We ran r²SCAN+rVV10 on a Sr2Ru3O10 (10-1)/Pt (100) junction and found that its ideal work of separation is 2.26 J m⁻², its shortest interatomic distance across the interface is 1.91 angstrom and its V_CPD is -0.67 eV.
When silicon substituting for indium paired with zinc substituting for indium in InP (indium phosphide) is calculated with hybrid DFT (HSE06), the pair binding energy (energy cost of separating the pair) for (Si_In–Zn_In)^{×} formed from Si_In^{•} + Zn_In′ is 0.28 eV.
We ran r²SCAN shifted to the HSE06 gap on BaPd2SnS4 (C2) and found that its long-wavelength refractive index is 3.19, its ε_inf is 10.2, its Δn(λ → ∞) is 0.917, its birefringence at 589 nm is 1.630, its photon energy hν at the 1 per micron onset of direct absorption is 1.62 eV and its theoretical absorption edge offset above Eg is 0.46 eV.
We ran DFT (r2SCAN) on Ti3Pd on amorphous HfO2 (remark: a learned potential made the glass) and found that its work function of the separated electrode is 3.657 eV and its unrelaxed W_sep is 3.844 J m⁻².
We ran r²SCAN + spin-orbit coupling on holes in LaScTeO6 (P-31c) and found that its Seebeck coefficient α for a doping density of 1e+18/cm³ at 900 K is 847 μV K⁻¹, its Seebeck coefficient α for a doping density of 1e+19/cm³ at 900 K is 649 μV K⁻¹, its Seebeck coefficient α for a doping density of 1e+20/cm³ at 900 K is 451 μV K⁻¹ and its Seebeck coefficient α for a doping density of 1e+21/cm³ at 900 K is 255 μV K⁻¹.
We ran DFT (r2SCAN) on CsSrH3 (#221) and found that its mass density is 3.22 g/cc, its energy relative to the most stable decomposition products is 23 meV atom⁻¹ and its cohesive energy of the solid is 2.38 eV atom⁻¹.
We ran r²SCAN+rVV10 on AgP15 (#2) and found that its heat of formation is 0.0 eV atom⁻¹.
Measurements on unstrained AgAlSe2 (chalcopyrite, I-42d) find a band gap of 2.55 eV. We ran DFT (LDA) on AgAlSe2 (silver aluminum selenide) (#156) (under biaxial strain of -1% in the (0001) plane) and found that its theoretical lowest direct bandgap is 0.999 eV.
We ran DFT (r2SCAN) on LaMg2Pd2Sn2 (#166) and found that its closest Pd–Sn contact distance is 2.72 angstrom, its closest Mg–Pd contact distance is 2.77 angstrom and its closest La–Sn contact distance is 3.31 angstrom.
When La3Mg4Lu (#123) (under biaxial strain of +1.5% in the (001) plane) is calculated with DFT-PBEsol, the atomic volume is 29 Å³/atom.
When Pbam Y4C5(100) on F-43m ZnSe(110) is calculated with r²SCAN+rVV10 (remark: this method failed a lab check: work of separation), the ideal work of separation is 1.02 J m⁻².
When ScTaCo2Sb2 (Pmn21) is calculated with HSE06 + spin-orbit coupling, the intrinsic conductivity normalised by the relaxation time τ at 600 K is 6.5e-05 ×10¹⁸ per Ω m s and the intrinsic conductivity normalised by the relaxation time τ at 900 K is 0.0063 ×10¹⁸ per Ω m s.
We ran r²SCAN+rVV10 on RbY2InSe4 (#187) and found that its shear modulus is 24.3 GPa, its E-modulus is 61.2 GPa, its ν is 0.26, its mass density is 4.95 g/cc, its incompressibility K is 42.1 GPa and its A^U is 0.01.
We ran DFT (r2SCAN) on LaMg2Au2Zn2 (#166) and found that its lanthanum electric field gradient (Vzz) is -2.51 ×10²¹ V/m², its quadrupole asymmetry parameter for lanthanum is 0.00, its size of the La NMR quadrupolar coupling CQ is 12.5 MHz, its highest La NQR frequency is 2.68 MHz, its magnesium electric field gradient (Vzz) is 0.00 ×10²¹ V/m² and its zinc electric field gradient (Vzz) is 9.56 ×10²¹ V/m².
We ran MS-PBEl on NiSnF6 (#148) (at 10 gigapascals) and found that its net spin moment is 0.2 μ_B/atom.
As measured, undoped AgAlS2 (I-42d) has a band gap of 3.19 eV (single crystal, 300 K, thermoreflectance). When rhodium substituting for aluminum in chalcopyrite silver aluminum sulfide (1 in every 8 substituted) is calculated with DFT (r2SCAN), the theoretical largest gap near EF is 0.823 eV and the theoretical ε(lowest unoccupied) − ε(highest occupied) is 0.000 eV.
We ran DFT (r2SCAN) on CaRh2As2 (#129) and found that its ε″ (interband, 3 eV) is 6.7 and its ε″ (interband, 5 eV) is 7.0.
We ran r²SCAN+rVV10 with HSE06 band edges on monolayer MoO3 stacked on monolayer InSe (remark: unreliable, as it has next to no gap; this method failed a lab check: barrier for holes) and found that its hole barrier from InSe into MoO3 is 2.41 eV.
We ran DFT (r2SCAN) on HfMoFe4 (#216) and found that its free-carrier plasma energy without interband screening is 3.11 eV, its lowest volume plasmon energy Ep is 9.20 eV, its plasmonic quality factor −ε1/ε2 at 633 nm is 0.07, its solar absorptance of an opaque sample is 38 %, its visible light transmission (VLT) through a 10 nm film is 15 % and its mean ε2 over 800–2500 nm (interband only, no Drude term) is 48.
We ran r²SCAN+rVV10 on Cs2KMg2Br7 (#139) and found that its heat of formation is -1.9 eV atom⁻¹.
We ran DFT (r2SCAN) on Na5PuO6 (C2/m) (at 300 K) and found that its lattice thermal conductivity (κl) along [100] is 2.6 W/m-K, its b-axis lattice thermal conductivity is 2.4 W/m-K and its lattice part of the thermal conductivity along c is 2.5 W/m-K.
When HfWTi3C5 (#160) (at 6 gigapascals) is calculated with DFT (r2SCAN), the lattice parameter along the a axis is 3.089 angstrom, the lattice parameter c is 37.88 angstrom, the mass density is 9.007 g/cc, the mean distance to the closest neighbouring atom is 2.173 angstrom, the shortest Hf–X distance (X in the first shell) is 2.243 angstrom and the maximum distance from Hf to its first-shell neighbors is 2.254 angstrom.
We ran DFT (r2SCAN) on SrCu6Si2 (P4/mmm) and found that its heat of formation is -0.2 eV atom⁻¹.
When ScZr2Ru5B2 (#127) is calculated with DFT (r2SCAN), the atomic volume is 14 Å³/atom.